Computed values

formula & symmetry & system & theory & remark & result & experiment \\
\hline
Ga6AlAsSb6 & Imm2 & -1% uniaxial strain along [100] & PET-OMAD-S (machine-learned potential) & - & minimum optical phonon frequency ω$_{min}$ at the Γ point (imaginary modes negative) 35.85 cm-1 & - \\
CsRbV2O6 & C2/c & - & r²SCAN & - & energy offset between the first and second valence bands 0.00 eV & - \\
a-La$_2$O$_3$ & - & substitutional chromium impurity at the lanthanum site, site-averaged & HSE & this method missed its lab check; a learned potential made the glass & ε$_{vert}$(+3→+2) − E$_{VBM}$ 2.01 eV; E$_c$ − E$_{vert}$(+3→+2) 2.75 eV; ε$_{vert}$(+2→+1) − E$_{VBM}$ 2.66 eV; E$_c$ − E$_{vert}$(+2→+1) 2.10 eV; ε$_{vert}$(+1→+2) − E$_{VBM}$ 0.21 eV; E$_c$ − E$_{vert}$(+1→+2) 4.55 eV & - \\
Al$_2$(CN$_2$)$_3$ & R$\bar{3}$c, no. 167 & vacancy on the nitrogen sublattice & r²SCAN with HSE06 band edges & further charges may be stable & number of unpaired electrons (q = +1) 0.00; number of unpaired electrons (q = 0) 1 & - \\
a-BCN (atomic ratio B:C:N = 62:9:29, ρ = 3.236 g/cm³) & - & - & r²SCAN with HSE06's shift & a learned potential made the glass; this method failed a lab check: refractive index & refractive index n at λ = 633 nm 2.749 & - \\
NbNi$_8$ (100) & I4/mmm, no. 139 & t$_{film}$ = 11.2 Å & GGA-PBEsol & - & surface energy σ 2.80 J m⁻² & - \\
Y$_2$NiPt$_3$Ga$_4$ & P$\bar{4}$m2, no. 115 & - & r²SCAN & - & V/N 17.9 Å^3/atom & - \\
gamma titanium monoaluminide & - & - & revPBE+D3 & - & formation enthalpy -0.41 eV atom⁻¹ & formation enthalpy -72.7 kJ/mol, or -0.377 eV per atom \\
ZnSnSb2 & I-42d & - & r²SCAN + spin-orbit coupling & The undoped crystal's own electrons and holes change the coefficient by 10 μV/K or more up to 10¹⁸ per cm³ at 300 K, up to 10¹⁹ at 600 K and up to 10²⁰ at 900 K, and the second set's often at heavier doping and lower temperature too. Those values, of which some even have their sign reversed, hang on the gap, and on giving electrons and holes the same relaxation time. r2SCAN usually makes a gap too narrow & undoped Seebeck coefficient at 300 K in the density-of-states scattering model -82 uV/K; undoped Seebeck coefficient at 600 K in the density-of-states scattering model -60 uV/K; undoped Seebeck coefficient at 900 K in the density-of-states scattering model -51 uV/K & - \\
NiAl7 & C2/m & - & EAM (force field) & - & Voigt–Reuss–Hill shear modulus 36.31 GPa; VRH Young's modulus 95.93 GPa; isotropic Poisson ratio (VRH) 0.321; polycrystalline longitudinal elastic wave velocity v$_l$ 6.538 km/s; transverse acoustic velocity v$_T$ in polycrystalline form 3.358 km/s; elastic Debye temperature θ$_D$ 444.7 K & - \\
PbSe(110) deposited on Cu$_2$SnS$_3$(010) & - & - & r²SCAN+rVV10 & - & interface separation energy 0.63 J m⁻²; shortest interfacial contact distance 2.63 angstrom; potential step due to the interface dipole -1.13 eV & - \\
Cu$_2$Au$_3$Zn$_3$ & P$\bar{6}$2m, no. 189 & - & r²SCAN & - & K$_0$ 129 GPa & - \\
a-Hf–La–Sc–O–N (19.6 at.% Hf, 11.1 at.% La, 7.7 at.% Sc, 49.9 at.% O and 11.7 at.% N) & - & - & r²SCAN+rVV10 & a learned potential made the glass; this method failed its lab check; its conductivities tend to be low & diffuson thermal conductivity (Allen-Feldman) at 300 K 0.767 W m⁻¹ K⁻¹; thermal diffusivity κ/(ρc) at 300 K 0.327 mm²/s & - \\
Cd2MgZn3S6 & P1 & - & GGA-PBEsol & - & reciprocal of the direction-averaged inverse hole effective mass 0.381 m_e; Voigt–Reuss–Hill shear modulus 24.43 GPa; VRH Young's modulus 65.50 GPa; ω$_{max}$(Γ) of the simulation cell 363.7 cm-1; formation energy referenced to the Cc phases of CdZn$_2$S$_3$ and CdMg$_2$S$_3$ 4.617 meV atom⁻¹; isotropic Poisson ratio (VRH) 0.340 & - \\
TlAgZn$_2$Cl$_6$ & C2/c, no. 15 & - & r²SCAN+rVV10 & - & Zn–Cl nearest-neighbor distance 2.23 angstrom; Ag–Cl nearest-neighbor distance 2.51 angstrom; Tl–Cl nearest-neighbor distance 3.13 angstrom & - \\
SrZn$_{11}$ (101) & I4$_1$/amd, no. 141 & top layer 2 Zn, then 2 Zn and 3 Zn & r²SCAN & - & work function φ 4.33 eV & - \\